Computed values

[PET-MAD-S 1.6 (machine-learned potential)] intermetallic Pd2AuZn3 (P4/mmm), at a pressure of 2.5 GPa: mean atomic volume = 14.3 Å³ per atom
[HSE] lead magnesium tin telluride Pb2MgSn2Te5 (R-3m): calculated smallest valence-to-conduction band gap at the same k-point = 0.811 eV
[r²SCAN+rVV10 with HSE06 band edges] Ni(001) on Pb-ended PbTiO3(100) (tetragonal perovskite structure): Schottky barrier Φn = 1.28 eV
[r²SCAN] intermetallic La2Ag2Al (C2/m): electron occupation of the 5d subshell per lanthanum atom = 2.2, occupied La 5d band center relative to the Fermi level = -1.66 eV, electron occupation of the 4f subshell per lanthanum atom = 0.1, occupied La 4f band center relative to the Fermi level = -1.38 eV, electron occupation of the 4d subshell per silver atom = 9.7, occupied Ag 4d band center relative to the Fermi level = -5.22 eV
[r²SCAN+U] MgGe4V2O12 (P1): CBM effective mass = 14.00 mₑ
[r²SCAN] intermetallic BaAg3Cd2 (P6/mmm): reflectance at 450 nm = 61 %, reflectance at 550 nm = 64 %, reflectance at 633 nm = 75 %, reflectance at 650 nm = 76 %
[r²SCAN] intermetallic PdAg4Au (C2/m): stiffness matrix element C46 = -0.4 GPa
[AM05] rhodium silver telluride RhAgTe4 (P2/m): DOS within ~0.4 eV of EF = 0.401 states/eV per atom
[r²SCAN] M-yttrium orthotantalate (C2/c), at 600 kelvin: κL,a = 3.4 W/m·K, lattice thermal conductivity along [010] = 2.5 W/m·K, c-axis lattice thermal conductivity = 3.4 W/m·K
[r²SCAN+rVV10] C22H30FeO4 (P-1): average Bader volume of Fe = 10.3 Å³, average Bader volume of H = 6.6 Å³, average Bader volume of C = 8.9 Å³, average Bader volume of O = 15.9 Å³
[r²SCAN] Mg3NpZr2N6 (C2/m): hole effective mass along the b axis = 2.4 mₑ, mh* along c = 14 mₑ
[r²SCAN] silver zirconium sulfide AgZr4S8 (F-43m): interband ε2 at 3 eV = 7.4, interband ε2 at 5 eV = 7.4
[r²SCAN] intermetallic TbMgSn (I4/mmm): bulk modulus B = 62 GPa
[r²SCAN+rVV10] C10H8N4O2 (P-1): stiffness matrix element C44 = 2.9 GPa, stiffness matrix element C55 = 5.5 GPa, stiffness matrix element C66 = 8.4 GPa, stiffness matrix element C14 = 0.8 GPa, stiffness matrix element C15 = 2.9 GPa, stiffness matrix element C16 = -1.9 GPa
[r²SCAN] monoclinic Rb2KScF6 (remark: without LO-TO splitting): highest-frequency Γ mode without LO–TO splitting = 503 cm⁻¹ [experiment: Rb2KScF6 (Fm-3m): highest zone-centre phonon = 505 cm⁻¹ (295 K, Raman scattering)]
[r²SCAN+rVV10] Ba3P2O(010) (Pbam), outermost layer Ba, subsurface O, from the bulk band edges (remark: The ionisation energy lies outside the usual range, so it may be wrong): surface electron affinity χ = 0.71 eV
[HSE] rock salt yttrium(III) nitride, -1.5% [001] uniaxial strain: mean atomic volume = 14.4 Å³ per atom [experiment: unstrained YN (Fm-3m): volume = 14.65 Å³/atom (diffraction)]
[r²SCAN+SOC] tantalum platinum sulfide Ta2Pt3S8 (Pbam) (remark: The undoped crystal's own electrons and holes change the coefficient by 10 μV/K or more up to 10¹⁸ per cm³ at 600 K and up to 10¹⁹ at 900 K, and the second set's often at heavier doping and lower temperature too. Those values, of which some even have their sign reversed, hang on the gap, and on giving electrons and holes the same relaxation time. r2SCAN usually makes a gap too narrow): undoped thermopower S at 600 K with relaxation time inversely proportional to the DOS = -409 uV/K, undoped thermopower S at 900 K with relaxation time inversely proportional to the DOS = -359 uV/K
[r²SCAN] Y6SeO12 (R-3), at 600 K: κL,a = 2.9 W/m·K, lattice thermal conductivity along [010] = 2.9 W/m·K, c-axis lattice thermal conductivity = 3.5 W/m·K
[r²SCAN+SOC] BaAg2GeSe2S2 (C2), p-type transport (remark: The undoped crystal's own electrons and holes change the coefficient by 10 μV/K or more up to 10¹⁸ per cm³ at 900 K, and the second set's often at heavier doping and lower temperature too. Those values hang on the gap, and on giving electrons and holes the same relaxation time. r2SCAN usually makes a gap too narrow. HSE06 gives these bands a gap of 1.29 eV): thermopower S with 1e+18 carriers/cm³ at 300 K = 389 uV/K, thermopower S with 1e+19 carriers/cm³ at 300 K = 200 uV/K, thermopower S with 1e+20 carriers/cm³ at 300 K = 63 uV/K
[r²SCAN with HSE06 band edges] Lu2Ge2O7 (P-1), Ge vacancy, site 2i at 0.3 0.33 0.73 (remark: further charges may be stable): charge-state transition level (3+/2+) referenced to the VBM = 1.06 eV, charge-state transition level (3+/2+) under the CBM = 4.24 eV, charge-state transition level (2+/1+) referenced to the VBM = 1.55 eV, charge-state transition level (2+/1+) under the CBM = 3.75 eV, charge-state transition level (1+/0) referenced to the VBM = 1.80 eV, charge-state transition level (1+/0) under the CBM = 3.50 eV
[GGA-PBEsol] LuZr3In2 (P-3m1), on the lattice of HfZr3In2: lowest ω_opt(Γ) (< 0 if imaginary) = 65.86 cm⁻¹
[r²SCAN] calcium lanthanum silver sulfide CaLaAgS3 (Pnma): mh* along c = 0.51 mₑ, hole effective mass along the b axis = 1.2 mₑ, a-axis hole effective mass = 1.5 mₑ
[r²SCAN] N2H9InP2O8 (Fdd2): refractive index for polarisation parallel to the a-axis = 1.634, refractive index nb (E ∥ b) = 1.620, refractive index for light polarized along the c axis = 1.616